Simulation summary

formula & symmetry & system & method & remark & result & expt. \\
\hline
Sc$_{2}$CdS$_{4}$ & Fd$\bar{3}$m, cubic & - & DFT (r2SCAN) & - & EFG asymmetry parameter η at the S site 0.00; S NQCC (absolute value) 7.70 MHz; highest ν$_{NQR}$(S) 3.85 MHz & - \\
Ta2Li & P21/m & at 5 GPa & DFT (LDA) & - & average volume per atom 15.8 Å³ per atom & - \\
BaB$_{2}$Se$_{4}$ & Cccm, orthorhombic & point defect v$_{Se}$, Wyckoff site 8k, x = 0.25, y = 0.25, z = 0.14 & r²SCAN+rVV10 with HSE06 band edges & further charges may be stable & emission linewidth at 300 K for electron capture by the +2 charge state 0.40 eV & - \\
Ga$_{3}$In$_{2}$As$_{3}$S$_{3}$ & Pmm2, orthorhombic & - & r²SCAN+rVV10 & - & ΔH$_{f}$ -0.56 eV per atom & - \\
vertical ZrNBr/HfS$_{2}$ heterostructure of monolayers & - & - & HSE06 with r²SCAN's spin-orbit shift & - & computed bandgap of HfS$_{2}$ 2.01 eV; computed bandgap of ZrNBr 2.58 eV & - \\
Bi2SnS4 & R-3m & - & DFT (r2SCAN) & - & G-modulus 17 GPa; modulus of elasticity in tension 41 GPa & - \\
SrSiO$_{3}$ & R$\bar{3}$m, rhombohedral & temperature: 300, mass of: Sr, mass: 226.0 & Boltzmann equation in r²SCAN, with Sr's mass set to 226 & - & relative coherence contribution to the lattice thermal conductivity at 300 K (BTE, r2SCAN, one element's mass changed) 6.72 %; four-phonon scattering fraction for heat-carrying modes at 300 K from the Boltzmann transport equation with r2SCAN and an altered atomic mass for one element 8.8 %; Λ$_{50}$ at 300 K (phonon BTE, r2SCAN, mass of one element changed) 22.0 nm; r2SCAN phonon thermal conductivity in the a direction at 300 K from Boltzmann transport theory with one element's mass artificially altered 6.53 W/mK; b-axis lattice thermal conductivity at 300 K (BTE, r2SCAN) with the atomic mass of one element changed 6.53 W/mK; κ$_{L}$ along c at 300 K (r2SCAN BTE, mass of one atomic species changed) 8.76 W/mK & - \\
BaCu2S2 & I41/amd & - & DFT (r2SCAN) & - & Cu NQCC (absolute value) 55.7 MHz; highest ν$_{NQR}$(Cu) 28.0 MHz; V$_{zz}$(S) -4.12 ×10²¹ V/m²; EFG asymmetry parameter η at the S site 0.44; S NQCC (absolute value) 6.91 MHz; highest ν$_{NQR}$(S) 3.56 MHz & - \\
AlSb$_{3}$Se$_{6}$ & P2$_{1}$/m, monoclinic & antimony-121 Mössbauer spectra & r²SCAN+rVV10 & - & average Mössbauer isomer shift (IS) referenced to InSb -6.62 mm/s & - \\
Na$_{2}$PdSe$_{2}$O$_{8}$ & P$\bar{1}$, triclinic & - & DFT (r2SCAN) & - & average net Bader charge per Na atom 0.91 e; average net Bader charge per Pd atom 1.00 e; average net Bader charge per Se atom 2.93 e; average net Bader charge per O atom -1.09 e & - \\
HfFe7Co8 & Pm-3m & double counting: fixed, bands: r2scan, kelvin: 600 & r²SCAN+DMFT at 600 K with a fixed double counting & - & spectral weight on magnetic ions normalised to the total at the poorer edge of the DMFT energy gap, assigned 0 if there is no gap or a broad band sets it 0.00 %; site-averaged persistent magnetic moment μ_Fe in DMFT 2.40 Bohr magnetons & - \\
AgPt & Pmmn, orthorhombic & - & DFT (r2SCAN) & - & DOS at E$_{F}$ with SOC 0.41 per eV per atom & - \\
ScErO$_{2}$Te & P2$_{1}$/m, monoclinic & - & DFT (r2SCAN) & - & hole effective mass along the b axis 0.20 m_0; effective hole mass along the ab-plane normal 1.5 m_0; a-axis hole mass m$_{h}$,a 9.3 m_0 & - \\
SrCe3Hg4 & Im-3m & - & DFT-PBEsol & - & net spin moment 0.43 μB per atom & - \\
BaSb$_{3}$ & C2/m, monoclinic & - & r²SCAN+rVV10 & - & ΔH$_{f}$ -0.69 eV per atom & - \\
CrPdO$_{4}$ & Cmmm, orthorhombic & - & DFT-PBEsol & - & ΔH$_{f}$ -1.23 eV per atom & - \\
Nb$_{3}$LiO$_{8}$ & P2$_{1}$/c, monoclinic & - & HSE06+D3 & - & computed band gap 4.76 eV & band gap = 3.76 eV (powder, diffuse reflectance) \\
NaHF$_{2}$ & Pnnm, orthorhombic & - & hybrid DFT (HSE06) & - & electronic part of the relative permittivity (ε$_{el}$) 1.71; refractive index n 1.31; birefringence Δn 0.053; electronic zero-frequency reflectivity R(0) 0.018; electronic contribution to the polarizability 1.98 Å³ per formula unit & NaHF2 (R-3m): refractive index = 1.33 (single crystal, at 589 nm, along c) \\
W2O4(PO4) & P212121 & - & r²SCAN+U & - & mean Bader basin volume V$_{Bader}$ of W 9.0 Å^3; mean Bader basin volume V$_{Bader}$ of P 2.7 Å^3; mean Bader basin volume V$_{Bader}$ of O 15.4 Å^3 & - \\
ScMgCuSe$_{3}$ & P2$_{1}$/m, monoclinic & - & DFT (r2SCAN) & - & electron effective mass along a 0.40 m_0; electron effective mass along b 0.40 m_0; effective mass of electrons along the ab-plane normal 7.3 m_0 & - \\
RaAlH5 & Pna21 & - & r²SCAN shifted to the HSE06 gap & - & direct-transition absorption onset at α = 1 × 10⁴ cm⁻¹ 4.08 eV; computed optical absorption onset relative to E$_{g}$ 0.32 eV; direct-transition absorption onset at α = 10 × 10⁴ cm⁻¹ 4.73 eV; α at 589 nm (direct transitions only) 0.00 per μm; photovoltaic efficiency limit of a 0.5 μm film from direct optical transitions 0.0 % & - \\
PaKRb$_{2}$Cl$_{8}$ & P2/m, monoclinic & - & r²SCAN+rVV10 & - & E_above_hull 103 meV/atom; cohesive energy 3.84 eV per atom; density 2.96 g cm⁻³; energy of formation including the spin-orbit interaction -2.187 eV per atom & - \\
CdKAs & P6$_{3}$/mmc, hexagonal & - & hybrid DFT (HSE06) & - & computed smallest direct gap 0.55 eV; computed band gap including spin-orbit coupling 0.44 eV & - \\
Ir2ZrSn & P63/mmc & 193Ir Mössbauer spectrum & DFT (r2SCAN) & - & δ$_{IS}$ (Ir, rel. to Ir metal) 0.18 mm/s & - \\
Au$_{2}$FeCoO$_{4}$ & R$\bar{3}$m, rhombohedral & - & r²SCAN+U & - & computed band gap 0.56 eV & - \\
Y3MnGa3 & C2/m & - & DFT (r2SCAN) & - & V$_{zz}$(Mn) -2.27 ×10²¹ V/m²; EFG asymmetry parameter η at the Mn site 0.94; Mn NQCC (absolute value) 18.1 MHz; highest ν$_{NQR}$(Mn) 4.83 MHz & - \\
ZnCu$_{2}$SiTe$_{2}$S$_{2}$ & C2, monoclinic & - & PBEsol, with the gap widened to HSE06's & - & electronic dielectric constant with a scissor shift to the HSE06 band gap 8.1; static relative permittivity ε$_{r}$ with the bandgap opened to match HSE06 10.7 & - \\
BaRh2GaAs & I4mm & (100) surface, 6.3 Å film & r²SCAN+SOC & - & work function φ 3.70 eV & - \\
IrFeNbMg & F$\bar{4}$3m, cubic & - & DFT (r2SCAN) & - & net spin moment 0.00 μB per atom & - \\
SrAlH5 & Pbcm & holes & HSE06 + SOC & - & maximum PF/τ at 300 K 22 ×10¹⁰ W/(m K² s); maximum PF/τ at 600 K 45 ×10¹⁰ W/(m K² s); maximum PF/τ at 900 K 60 ×10¹⁰ W/(m K² s) & - \\
Cs$_{4}$HClF$_{2}$ & P2/m, monoclinic & - & r²SCAN+rVV10 & - & average volume per atom 31.2 Å³ per atom & - \\
RuV$_{5}$ & Cmmm, orthorhombic & under biaxial strain of +0.75% in the (100) plane & DFT (r2SCAN) & without LO-TO splitting & highest Γ-point phonon frequency 301 cm^-1 & - \\